Computed values

r2SCAN+rVV10 gives Sr4SiAs4 (P-43n) a nearest-neighbour Si–As distance of 2.37 angstrom, a nearest-neighbour Sr–As distance of 3.15 angstrom and a nearest-neighbour Sr–Si distance of 3.16 angstrom.
GGA-PBEsol gives Mo incorporated on the Fe sublattice (next to 8 Fe) in Mn7Fe9 (Pm-3m) (1 in 18) a ΔE_sub of 0.07 eV.
r²SCAN gives La4FeSi (P-1) a La 5d contribution to N(EF) in states per eV per La atom of 0.93, a La 4f contribution to N(EF) in states per eV per La atom of 0.097, a Fe 3d contribution to N(EF) in states per eV per Fe atom of 0.57 and a Si 3p contribution to N(EF) in states per eV per Si atom of 0.25.
linear response in r2SCAN predicts that LiNiPdSb (P4/nmm) has an e-ph coupling parameter λ from the r²SCAN meta-GGA of 0.57.
r²SCAN predicts that Ni3Cu4Ge2 (P-62m) (remark: metallic, and in good metals electrons carry most of the heat) has a Pugh ratio (K/G) of 3.16, a speed of sound (longitudinal) of 5.20 km s⁻¹, a shear sound velocity of 2.45 km s⁻¹, a Debye sound velocity vD of 2.76 km s⁻¹, a Debye temperature TD of 362 K and a minimal lattice thermal conductivity (k_min) of 1.1 W/mK.
r²SCAN predicts that Ag2PSe4 (Cmcm) has an ε″ (interband, 0.5 eV) of 12, an ε″ (interband, 0.75 eV) of 4.5, an ε″ (interband, 1 eV) of 2.1, an ε″ (interband, 1.25 eV) of 1.5, an ε″ (interband, 1.5 eV) of 1.0 and an ε″ (interband, 2 eV) of 0.98.
r²SCAN predicts that Ta2Cr3Ga (R-3m) has a Ta 5d PDOS per atom integrated over occupied states of 4.0, an occupied Ta 5d band center relative to the Fermi level of -2.05 eV, a Cr 3d PDOS per atom integrated over occupied states of 5.2, an occupied Cr 3d band center relative to the Fermi level of -1.83 eV, a Ga 4s PDOS per atom integrated over occupied states of 1.0 and an occupied Ga 4s band center relative to the Fermi level of -7.76 eV.
r²SCAN gives amorphous Si39B26Zn23Na12 oxide (remark: a learned potential made the glass) a static relative permittivity of 5.554.
HSE predicts that Al incorporated on the Si sublattice in disilicon dinitride oxide (Cmc21) (remark: further charges may be stable) has a zero-phonon line for electron capture in charge state 0 of 5.83 eV, a relaxation energy for electron capture in charge state 0 of 1.06 eV, an average phonon energy for electron capture in charge state 0 of 95 meV, a lower bound on the Huang–Rhys factor S for electron capture in charge state 0 of 11.1, a classical barrier for nonradiative electron capture in the 0 charge state of 5.36 eV and an Eem (radiative e⁻ capture, initial charge 0) of 4.77 eV.
r2SCAN with HSE06 band edges gives antisite S on the In sublattice in Sc3InS6 (R3) an emission linewidth at 300 K for electron capture by the 0 charge state of 0.45 eV.
HSE gives the (1 0 0) face of Bi2Cu2O2TeSe (P4mm) (terminated by BiCuOTe over BiCuOSe, from the bulk band edges) a surface electron affinity χ of 3.76 eV.
r²SCAN predicts that Sr3MgIrO6 (R-3c) (remark: may be too low, without LO-TO splitting) has an upper limit of the phonon spectrum of 660 cm^-1.
r2SCAN+rVV10 gives Ba2AlSbS5 (Pnma) an average volume per atom of 26.9 Å3/atom.
SOGGA gives C incorporated on the N sublattice (site 2 of 8) in Hf2ZrTi5N8 (R3m) (12.5% C) a density of electronic states g(E) within roughly 0.4 eV on either side of the Fermi level of 0.366 states/eV per atom.
r²SCAN predicts that LaRh4B4 (P42/n) has a Re(ε) at 633 nm of 7.7 and an Im(ε) at 633 nm of 23.
r2SCAN+rVV10 predicts that Dy6FeSb2 (P-62m) has an average volume per atom of 26.5 Å3/atom. When Dy6FeSb2 (P-62m) is measured, the volume is 26.45 Å³/atom (diffraction).